With r2SCAN, we obtain for tetragonal CuNa₄KO₂S (P4/mmm, #123) an in-plane (ab) hole effective mass of 16 m₀ and a c-axis hole mass m_h,c of 6.8 m₀.
With r2SCAN, we obtain for orthorhombic Ga₄CO₄ (Cmc2₁, #36) a F_vib including zero-point energy at 50 K of 73 meV/atom, a F_vib including zero-point energy at 100 K of 71 meV/atom, a F_vib including zero-point energy at 200 K of 63 meV/atom, a F_vib including zero-point energy at 298 K of 47 meV/atom, a F_vib including zero-point energy at 600 K of -35 meV/atom and a F_vib including zero-point energy at 1000 K of -199 meV/atom.
Calculations on triclinic Ti₃Mn₅Ca₅Sr₃O₂₄ (P1, #1) with r2SCAN+U yield a net spin moment of 0.0 μ_B/atom.
Calculations on orthorhombic intermetallic Y₃Tl₅ (Cmcm, #63) with r2SCAN yield a N(E_F) with SOC of 0.52 per eV per atom.
With HSE06, we obtain for orthorhombic Ga₃As₂Sb (Immm, #71) (cell parameters taken from In₃As₂Sb) a D(E) averaged from about 0.2 eV below to about 0.2 eV above E_F of 0.530 states/eV per atom.
With r2SCAN, we obtain for tetragonal WCrSi₄ (tungsten chromium silicide) (P4/mmm, #123) an ε_2^inter(0.5 eV) of 2.7, an ε_2^inter(0.75 eV) of 2.0, an ε_2^inter(1 eV) of 5.2, an ε_2^inter(1.25 eV) of 8.6, an ε_2^inter(1.5 eV) of 8.8 and an ε_2^inter(2 eV) of 9.5.
Calculations on RbBiZnSe3 (P21/m) with r2SCAN+rVV10 yield a volume per atom of 31 Å3/atom.
Calculations on monoclinic TiSi₅O₁₂ (C2, #5) with r2SCAN yield a formation energy of -3.0 eV per atom.
Calculations on electrons in AgBiZnO4 (Imma) with r2SCAN + spin-orbit coupling (remark: The undoped crystal's own electrons and holes change the coefficient by 10 μV/K or more up to 10²⁰ per cm³ at 300 K, up to 10²⁰ at 600 K and up to 10²⁰ at 900 K, and the second set's often at heavier doping and lower temperature too. Those values hang on the overlap, and on giving electrons and holes the same relaxation time. r2SCAN can close a real gap. HSE06 gives these bands a gap of 0.37 eV) yield a peak thermoelectric power factor per relaxation time at 300 K of 2.4 ×10¹⁰ W/(m K² s), a peak thermoelectric power factor per relaxation time at 600 K of 6.5 ×10¹⁰ W/(m K² s) and a peak thermoelectric power factor per relaxation time at 900 K of 11 ×10¹⁰ W/(m K² s).
Calculations on triclinic Rb₂KGaO₅ (P1̄, #2) with r2SCAN yield a volume per atom of 18 Å3/atom.
Calculations on orthorhombic KF·2H₂O (Pmc2₁, #26) with r2SCAN (remark: signs depend on the cell's orientation) yield a d33 coefficient for second-harmonic generation of 0.23 pm/V, a d31 coefficient for second-harmonic generation of 0.13 pm/V and a d32 coefficient for second-harmonic generation of -0.03 pm/V.
Calculations on chalcopyrite AlCuSe₂ with r2SCAN yield a volume per atom of 22 Å3/atom. As measured, AlCuSe2 (I-42d) has a volume of 21.54 Å³/atom (diffraction).
Calculations on electrons in the conduction band of orthorhombic YAsTe (Pnma, #62) with r2SCAN + spin-orbit coupling (remark: The undoped crystal's own electrons and holes change the coefficient by 10 μV/K or more up to 10²⁰ per cm³ at 300 K, up to 10²⁰ at 600 K and up to 10²⁰ at 900 K, and the second set's often at heavier doping and lower temperature too. Those values hang on the overlap, and on giving electrons and holes the same relaxation time. r2SCAN can close a real gap. HSE06 gives these bands no gap) yield an absolute Seebeck coefficient S(T = 900 K) at doping level N = 1e+18 cm⁻³ of -39 μV/K, an absolute Seebeck coefficient S(T = 900 K) at doping level N = 1e+19 cm⁻³ of -39 μV/K, an absolute Seebeck coefficient S(T = 900 K) at doping level N = 1e+20 cm⁻³ of -42 μV/K and an absolute Seebeck coefficient S(T = 900 K) at doping level N = 1e+21 cm⁻³ of -57 μV/K.
With r2SCAN, we obtain for the vacancy-hafnium pair (Va_In–Hf_In) in monoclinic InGaZnO₄ (indium gallium zinc oxide) (P2/m, #10) (chemically ordered alloy) (remark: Hf_In–v_In can rearrange into a lower defect) a metastable trap level E_t − E_v (0/−1) of 0.06 eV.
Calculations on cubic Ba₂NbSnO₆ (barium niobium tin oxide) (Fm3̄m, #225) with BEEF-vdW yield a bulk elastic modulus of 121 GPa.
With r2SCAN+rVV10, we obtain for monoclinic C₄H₁₆CoN₁₁O₃ (C2/c, #15) an electron effective mass along a direction 8° from [101] of 11 m₀, an electron effective mass along a direction 14° from [101̄] of 41 m₀ and an electron effective mass along [010] of 47 m₀.
Calculations on rhombohedral Ba₈PN₃Br₄ (R3̄m, #166) with r2SCAN + spin-orbit coupling yield a valence-band spin splitting of 0.00 meV, a valence-band linear Rashba/Dresselhaus spin-splitting coefficient of 0.00 eV Å, a conduction band spin-splitting energy of 0.00 meV and a coefficient α of the linear-in-k spin splitting in the conduction band of 0.00 eV Å.
With r2SCAN+U, we obtain for orthorhombic AlFeO₃ (T = 300 K) a cubic-to-harmonic force ratio in percent at classical thermal displacements of 14, a 100 × τ_4ph⁻¹/τ_total⁻¹ for heat-carrying modes of 5 and an off-diagonal contribution to lattice thermal conductivity in percent of 10.
With HSE06, we obtain for YAg3P2S8 (C2/c) an E (HSE06) of 31 GPa, a shear modulus of 11 GPa, an incompressibility of 35 GPa, a G_min of 5.7 GPa and a linear-to-volume compressibility ratio β_min/β_V of 21.3 %.
Calculations on the Hg₀.₂₅Cd₀.₅₆₂₅Mg₀.₁₈₇₅S/ZnSe₁₋ₓTeₓ (x = 0.25) interface on a (110) GaAs substrate with HSE06 + spin-orbit coupling yield a conduction band offset ΔE_c (positive if lower in Hg₀.₂₅Cd₀.₅₆₂₅Mg₀.₁₈₇₅S) of 0.934 eV, a valence band offset ΔE_v (positive if lower in ZnSe₀.₇₅Te₀.₂₅) of -0.866 eV, a calculated bandgap of Hg₀.₂₅Cd₀.₅₆₂₅Mg₀.₁₈₇₅S of 1.88 eV and a calculated bandgap of ZnSe₀.₇₅Te₀.₂₅ of 1.95 eV.
With r2SCAN, we obtain for monoclinic Sn₆SSe₄Te (Cm, #8) (under 4.5 GPa) a volume per atom of 26 Å3/atom.
With r2SCAN+D3(BJ), we obtain for hexagonal GaBNAs (P6̄m2, #187) (-3% biaxial strain parallel to (0001)) a volume per atom of 15 Å3/atom.
With r2SCAN, we obtain for amorphous Nb₁₀.₆Ta₇.₃Ti₄.₉Te₇.₆O₆₉.₇ (remark: a learned potential made the glass) a zero-frequency dielectric constant of 22.008.
With r2SCAN+U, we obtain for monoclinic Fe₂O₅As (C2/c, #15) a maximum altermagnetic spin splitting of 0.42 eV and an average AM spin splitting of 0.089 eV.
Calculations on triclinic C₁₆H₁₅NO₃S₂ (P1̄, #2) with r2SCAN+rVV10 yield an average Bader volume per C atom of 10.8 Å³, an average Bader volume per H atom of 6.5 Å³, an average Bader volume per O atom of 17.0 Å³, an average Bader volume per N atom of 13.6 Å³ and an average Bader volume per S atom of 16.5 Å³.
Calculations on tetragonal SrRh₄Si₃ (strontium rhodium silicide) (P4/mmm, #123) with r2SCAN yield a pressure dependence ∂ν_i/∂P of the highest-frequency vibration of 2.8 cm-1/GPa, a γ_i of the highest-frequency mode of 0.71, a lowest mode Grüneisen constant from 50 cm-1 upwards of 0.61 and an incompressibility of 96 GPa.
With r2SCAN, we obtain for orthorhombic intermetallic Zr₃NbIn₂ (Cmmm, #65) a CIELAB lightness L* of 79, a CIELAB a* of 0.00, a CIELAB b* of 1 and a CIELAB chroma C* of 1.
Calculations on CsNa2BN2 (I4/mmm) with r2SCAN yield an average electron effective mass of 0.45 m₀.
Calculations on rhombohedral intermetallic Ca₂CoIr₃ (R3̄m, #166) with r2SCAN yield a 3d orbital population per Co atom (occupied states) of 7.7, a centre of gravity of the occupied Co 3d states with respect to the Fermi energy of -2.23 eV, a 5d orbital population per Ir atom (occupied states) of 8.2 and a centre of gravity of the occupied Ir 5d states with respect to the Fermi energy of -2.68 eV.
Calculations on a (101̄3) slab of trigonal Y₂ZrN₃ (yttrium zirconium nitride) (P3̄m1, #164) with r2SCAN yield a specific surface energy of 1.6 J m-2.
Calculations on monoclinic K₂Ho₂US₆ (potassium holmium uranium sulfide) (C2/m, #12) with r2SCAN+rVV10 yield an electron effective mass m_e* at 3° from a of 14 m₀ and an electron effective mass along [010] of 24 m₀.
Calculations on orthorhombic intermetallic BaRhZn₃ (Imma, #74) with r2SCAN yield a volume per atom of 22 Å3/atom.